Compound; Space group; Case; Method; Incompressibility [GPa]; observed
rock-salt nickel oxide; -; -; DFT-PBEsol; 223; bulk modulus 199 GPa (bunsenite, 298 K, isothermal)
tetragonal Hf2Ta2Ru; I4/mmm; -; DFT-r2SCAN; 171; -
α-manganese pyrovanadate; P-1; -; r2SCAN+U; 85; -
trigonal TlHgSbBr6; P312; -; DFT-PBEsol; 16; -
Ag4Hg2Si2SeSTe6; P1; -; MACE-MPA-0 (machine-learned potential); 34; -
orthorhombic SrMg5Sn2; Immm; -; DFT-r2SCAN; 41; -
monoclinic OsSiTe; P21/c; -; r2SCAN+rVV10; 157; -
Y8GeP3S4; R-3m; -; DFT-r2SCAN; 89; -
orthorhombic Zn5S2Se2Te; Imm2; -; Stillinger-Weber (force field); 87; -
scheelite-type barium tungstate; I41/a; based on the r2SCAN crystal structure; RPA; 66; bulk modulus 52 GPa (scheelite, 300 K, powder x-ray diffraction under pressure)
orthorhombic Hf4AgAuN2; Amm2; -; DFT-r2SCAN; 179; -
tetragonal Mg2AuBi; P4/mmm; -; DFT-r2SCAN; 60; -
Ba2B2O5; P-1; -; DFT-r2SCAN; 51; -
orthorhombic Y3CoO6; Cmc21; -; DFT-r2SCAN; 142; -
triclinic La17MnSn6O36; P1; -; DFT-r2SCAN; 99; -
cubic Hf3ZrN; Pm-3m; -; HISS; 152; -
rhombohedral Hf6InN; R-3; -; DFT-r2SCAN; 131; -
tetragonal Ni5Al4Ge; P4/mmm; -; DFT-PBEsol; 170; -
orthorhombic RaGe; Cmcm; -; DFT-r2SCAN; 28; -
rhombohedral Au3NbSeTe3; R3m; -; MACE-MPA-0+D3(BJ) (machine-learned potential); 32; -
tetragonal Fe2Co3Al; P4/nmm; -; DFT-r2SCAN; 207; -
tetragonal AgCu2TaSe4; P-42m; -; r2SCAN+rVV10; 34; -
monoclinic V4Al5; C2/m; -; DFT-r2SCAN; 118; -
monoclinic Zn3Ta2O8; C2/c; -; DFT-r2SCAN; 133; -